Computed values

[DFT (r2SCAN)] α-PbO2-type manganese(II) fluoride: volume per atom = 12.8 Å³ per atom; vs expt.: MnF2 (P42/mnm): volume 13.11 Å³/atom (diffraction)
[r²SCAN+rVV10] lithium phosphide [Fm-3m]: volume per atom = 12.9 Å³ per atom; vs expt.: Li3P (P63/mmc): volume 14.63 Å³/atom (167 K, diffraction)
[DFT (r2SCAN)] AuLuPt2 [I4/mmm]: volume per atom = 17.5 Å³ per atom
[PBE+D3] ordered Ge0.5Sn0.5O [P4mm], under 2 GPa pressure: volume per atom = 15.6 Å³ per atom
[HSEsol] Cl4S2Te2Zr3 [P2]: volume per atom = 28.5 Å³ per atom
[DFT (r2SCAN)] B3S6Sb [Cc]: volume per atom = 28.8 Å³ per atom
[DFT (r2SCAN)] Cl2O4Sr3Zn2 [I4/mmm]: volume per atom = 16.5 Å³ per atom
[DFT-PBEsol] cubic aluminum phosphide, ε_biax = -3% in the (001) plane: volume per atom = 19.8 Å³ per atom
[DFT (r2SCAN)] hexagonal close-packed lutetium: volume per atom = 29.0 Å³ per atom; vs expt.: volume 29.69 Å³/atom (diffraction)
[DFT (r2SCAN)] LaPdSn2 [Cmcm]: volume per atom = 25.4 Å³ per atom
[PET-OMAD-S (machine-learned potential)] AuNaTe [P63/mmc]: volume per atom = 26.2 Å³ per atom; vs expt.: volume 25.54 Å³/atom (diffraction)
[r²SCAN+rVV10] BiLuO2Se [Cmcm]: volume per atom = 17.3 Å³ per atom
[PET-OMAD-S (machine-learned potential)] epsilon-zirconium dihydride: volume per atom = 8.9 Å³ per atom; vs expt.: volume 9.09 Å³/atom (diffraction)
[DFT (r2SCAN)] barium pyrosulfate [C2]: volume per atom = 15.8 Å³ per atom
[DFT (LDA)] As2BGa [P-4m2]: volume per atom = 17.5 Å³ per atom
[hybrid DFT (HSE06)] Li2CaZrF8 [I-4]: volume per atom = 11.5 Å³ per atom